With r2SCAN+rVV10, we obtain for C16H16ClNO3 (P21) a nitrogen 2p occupation number per atom of 3.5, a centre of gravity of the occupied N 2p states with respect to the top of the valence band of -3.62 eV, a chlorine 3p occupation number per atom of 5.1 and a centre of gravity of the occupied Cl 3p states with respect to the top of the valence band of -3.43 eV.
Calculations on C17H16BrNO3S (P-1) with r2SCAN+rVV10 yield a mean atomic volume of 9.8 Å³ per atom.
Calculations on Ru2NiY4 (R-3m) with r2SCAN meta-GGA yield an ε2^inter(0.5 eV) of 54, an ε2^inter(0.75 eV) of 57, an ε2^inter(1 eV) of 43, an ε2^inter(1.25 eV) of 31, an ε2^inter(1.5 eV) of 25 and an ε2^inter(2 eV) of 16.
With r2SCAN meta-GGA, we obtain for ZnAuY (P63/mmc) an absorption cross section per unit volume of a small sphere in water from 400 to 700 nm of 32 μm²/μm³ and an absorption cross section per unit volume of a small sphere in water from 700 to 1350 nm of 5.5 μm²/μm³.
With GGA-PBEsol, we obtain for Cu3Ge (I4/mmm) a formation enthalpy of -0.01 eV per atom.
Calculations on BaMoO3 (C2221) with r2SCAN+U yield a single-axis rms displacement u_rms (Ba, 298 K) of 0.128 angstrom, a single-axis rms displacement u_rms (Mo, 298 K) of 0.067 angstrom and a single-axis rms displacement u_rms (O, 298 K) of 0.096 angstrom.
With r2SCAN+rVV10 with HSE06 band edges, we obtain for the orthorhombic AlInN2(100) [wurtzite (11-20)]/chalcopyrite MgGeAs2(100) interface a valence band offset of AlInN2 with respect to MgGeAs2 of -0.87 eV and a conduction band offset of AlInN2 with respect to MgGeAs2 of 0.13 eV.
Calculations on Ni6CoCr (I4/mmm) with PET-OMat-S (machine-learned potential) yield a compression modulus of 182 GPa.
Calculations on the (0 1 0) facet of ZnK2O2 (Ibam) with r2SCAN+rVV10 yield a surface electron affinity (semilocal DFT) of 0.03 eV and a surface IE (semilocal DFT) of 2.73 eV.
Calculations on the (10-10) facet of RbBS2 (R-3c) (thickness t = 7.6 Å) with HISS+SOC yield a theoretical band gap Eg of 4.23 eV.
Calculations on Pd8Sb2P (C2/m) with r2SCAN meta-GGA yield a D(EF) with spin-orbit interaction of 0.38 per eV per atom.
With r2SCAN meta-GGA, we obtain for Ru3Mo (Pmm2) a Ru–Ru nearest-neighbor distance of 2.66 angstrom and a distance between the nearest molybdenum and ruthenium atoms of 2.68 angstrom.
Calculations on cubic Laves phase YRh2(100) on top of B1 TbTe(100) with r2SCAN+rVV10 yield an interfacial work of separation of 2.12 J/m2, a minimum interfacial distance of 2.58 angstrom and a ΔΦ (YRh2 relative to TbTe) of 0.984 eV.
With r2SCAN+rVV10 shifted to the HSE06 gap, we obtain for γ-palladium(II) chloride a theoretical E_onset − Eg of 0.64 eV, a direct optical absorption onset E_onset at 10 μm⁻¹ of 3.07 eV, an α at 589 nm (direct transitions only) of 0.00 per μm and a maximum theoretical PV efficiency for a 0.5-micrometer-thick absorber (direct absorption only) of 6.9 %.
Calculations on Be2NiSc (R-3m) with r2SCAN meta-GGA yield a magnetic moment per atom of 0.00 μB/atom.
Calculations on Sn2Mg2Se3Te (Cm) ((100) in-plane biaxial strain of -3%, no out-of-plane cell relaxation) with r2SCAN meta-GGA yield a lowest zone-center optical phonon frequency (negative if imaginary) of 44.31 1/cm.
With DD-r2SCANH, we obtain for lithium oxide (Li2O) (I41/amd) an energy by which the lowest direct gap exceeds the band gap with the DD-r2SCANH functional of 0.00 eV.
Calculations on RbCO2N5 (Cc) with r2SCAN meta-GGA yield a mean atomic volume of 15.2 Å³ per atom. Experimentally, it has a volume of 14.79 Å³/atom (100 K, diffraction).
Calculations on C40 tantalum digermanide with PET-OMat-S (machine-learned potential) yield an isotropic shear modulus μ (Hill approximation) of 90.55 GPa, an E_VRH of 226.5 GPa, an elastic stiffness constant C11 of 249.6 GPa, an elastic stiffness constant C12 of 68.34 GPa, an elastic stiffness constant C13 of 105.0 GPa and an elastic stiffness constant C33 of 333.7 GPa.
With HSE06 hybrid DFT, we obtain for Tl on S's site in Tl3BS3 (P21/m) (site 2e at 0.33 0.25 0.57) (remark: further charges may be stable) a transition level ε(+3/+1) measured from the VBM of 1.09 eV, a transition level ε(+3/+1) measured down from the CBM of 0.67 eV, a transition level ε(+1/-1) measured from the VBM of 1.58 eV and a transition level ε(+1/-1) measured down from the CBM of 0.18 eV.
Calculations on a neutral Pd vacancy (site 1 of 4) in MoPd9Ag2 (P4/mmm) (24-atom cell, from the pure elements) with HSE06 hybrid DFT (remark: doubtful: it includes the strain energy of another functional's geometry) yield a formation energy E_f of 1.60 eV.
With r2SCAN+rVV10, we obtain for BiYb2BaNa3Sb2 (Amm2) a CIELAB lightness L* of 69, a CIELAB a* (+ red, − green) of 0.00, a CIE b* of -6 and a C* value in CIELAB color space of 6.
Calculations on Ge3C (P-4m2) with GGA-PBEsol yield a lowest zone-center optical phonon frequency (negative if imaginary) of 97.38 1/cm.
Calculations on VNi2AgS4 (P-42m) ((001)-plane biaxial strain: +2%) with MACE-MPA-0 (machine-learned potential) yield a mean atomic volume of 21.6 Å³ per atom.